Calculated properties

| crystal | symmetry | case | theory | remark | highest optical phonon frequency at Γ [cm⁻¹] | experimental value |
|---|---|---|---|---|---|---|
| SrAg₆Si₂ | P4/mmm | - | HSE06 | without LO-TO splitting | 385 | - |
| In₅GaS₈ | I4̄ | - | r2SCAN | without LO-TO splitting | 319 | - |
| C₂H₂N₈O₃Pb | C2/c | - | r²SCAN+rVV10 | without LO-TO splitting | 3532 | - |
| RbO₂Cl | Cmcm | - | LDA | without LO-TO splitting | 808 | - |
| Hf₃P₄ | R3̄m | - | PBEsol | without LO-TO splitting | 354 | - |
| Sc₄InSeS₂ | P2/m | - | PBEsol | without LO-TO splitting | 347 | - |
| NaGaSTe | Cc | - | r2SCAN | without LO-TO splitting | 358 | - |
| NaZnSiO₃(OH) | P2₁2₁2₁ | - | r2SCAN | without LO-TO splitting | 2894 | - |
| Li2Ca3Ge2Te4Se2 | R-3m | - | r²SCAN+rVV10 | without LO-TO splitting | 338 | - |
| Pb₅SnTe₆ | C2/m | +0.75% (100) biaxial strain | PBEsol | without LO-TO splitting | 106 | - |
| HHgOF | Pmn21 | - | SevenNet-0 (machine-learned potential) | without LO-TO splitting | 2976 | - |
| GdCoGe₃ | I4mm | - | SevenNet-l3i5 (machine-learned potential) | without LO-TO splitting | 309 | - |
| lanthanum orthoantimonate | P2₁/c | - | r2SCAN | without LO-TO splitting | 707 | - |
| BaAu₂Zn₂ | I4/mmm | - | r2SCAN | without LO-TO splitting | 149 | - |
| PbFCl-type yttrium sulfide fluoride | - | - | r2SCAN | without LO-TO splitting | 367 | - |
| CeCuGe | P63/mmc | -1.6% biaxial strain in the (0001) plane | PBEsol | without LO-TO splitting | 252 | - |
| lead(IV) sulfide | P4₂/mnm | - | vdW-DF3-opt2 | without LO-TO splitting | 279 | - |
| Cd3ZnTe3S | Pmm2 | - | PBEsol | without LO-TO splitting | 256 | - |
| Mg₂Ta₂O₇ | C2/m | - | PBEsol | without LO-TO splitting | 942 | - |
| Cu₃Sn | P6₃/mmc | +1.5% (112̄0) biaxial strain | PBEsol | without LO-TO splitting | 217 | - |
| LuAuO2 | R-3m | - | N12 | without LO-TO splitting | 652 | - |
| K₂CdGeO₄ | I4̄ | - | r²SCAN+D3(BJ) | without LO-TO splitting | 755 | - |
| MgZr₃Au₂NiAl₂ | Amm2 | - | PET-OMat-S (machine-learned potential) | without LO-TO splitting | 324 | - |
| BaPdBiO₆ | P312 | - | PBEsol | without LO-TO splitting | 592 | - |
| Al₅As₂Sb₃ | R3̄m | - | PBEsol | without LO-TO splitting | 285 | - |
| GaMo4Se4S4 | F-43m | - | r2SCAN | without LO-TO splitting | 455 | - |
| Rb₄AgH₅ | R3̄m | - | PBEsol | without LO-TO splitting | 834 | - |
| LiSbF6 | Fm-3m | - | PBEsol | without LO-TO splitting | 654 | - |
| In5AlN6 | Cmmm | - | PBEsol | without LO-TO splitting | 577 | - |
| Pb2Be2SSe3 | P3m1 | - | PET-OMAD-S (machine-learned potential) | without LO-TO splitting | 472 | - |
| zinc telluride | P6₄22 | -2.4% (112̄0) biaxial strain | SevenNet-0+D3(BJ) (machine-learned potential) | without LO-TO splitting | 193 | unstrained ZnTe (zinc blende, F-43m): highest zone-centre phonon = 177 cm⁻¹ (single crystal, 300 K, off-resonance Raman) |
| GaNbF6 | Fm-3m | - | r2SCAN | without LO-TO splitting | 668 | - |